Computed values

* potassium protactinium niobium oxide K2PaNbO6 in P4mm: DFT-r2SCAN volume per atom 14.9 Å³ per atom
* C24H24FeN6O2S2 in P-1: DFT-HSE06 calculated smallest valence-to-conduction band separation at the same k-point 2.22 eV
* lanthanum iridium oxide La3IrO6 in Ia-3: DFT-HSE06 formation energy from the elements -2.64 eV/atom
* niobium vanadium boride Nb2V2B3 in C2/m: DFT-PBEsol formation energy from the elements -0.39 eV/atom
* Ta-Co-Ru-Cu compound TaCoRuCu in Pmmm: DFT-r2SCAN volume per atom 13.3 Å³ per atom
* Rb2YBiS4 in P2/m, at 4 GPa: DFT-PBEsol (remark: without LO-TO splitting) ω_max(Γ) 280 cm⁻¹
* CoAs in Pnma: DFT-r2SCAN logarithmic derivative of the magnetic moment with respect to volume 2.84, K 159 GPa [experiment: bulk modulus = 123 GPa (MnP-type orthorhombic, high-pressure diffraction)]
* monoclinic AlNbO4, Hf atom occupying an Al lattice site, 25% Hf: DFT-PBEsol (remark: doubtful: the result may have an error that comes from the set-up or the analysis) maximum atom-resolved spin moment 0.059 Bohr magnetons
* BaSn(BO3)2 in R-3: DFT-r2SCAN E_ST (electron) 0.67 eV, electron polaron level below the CBM 2.50 eV, energy gain from electron self-localization on a metal or metalloid atom 0.67 eV
* magnesium indium gallium sulfide MgInGa4S8 in F-43m, -3% uniaxial strain along [111], other dimensions held: DFT-r2SCAN average DOS within approximately ±0.4 eV of the Fermi level 0.171 states/eV per atom, E_strained − E_unstrained 7.273 meV per atom, uniaxial stress σ (positive in tension) -3.945 GPa
* Sr2YCu2AlO7 in Ima2, at 300 K: DFT-r2SCAN lattice component of thermal conductivity (κ_l) 2.9 W m⁻¹ K⁻¹, lattice thermal conductivity κ_pure of isotopically pure material 2.9 W m⁻¹ K⁻¹, lattice thermal conductivity at a crystallite size of 100 nm 2.5 W m⁻¹ K⁻¹, lattice thermal diffusivity (D_lat) 1.1 mm²/s, heat capacity at constant volume (C_v) 2.61 MJ/(m³ K), anharmonic linewidth/frequency (heat-capacity-weighted, %) 3.2
* Fr2NaTiF6 in C2/m: r2SCAN+U volume per atom 18.3 Å³ per atom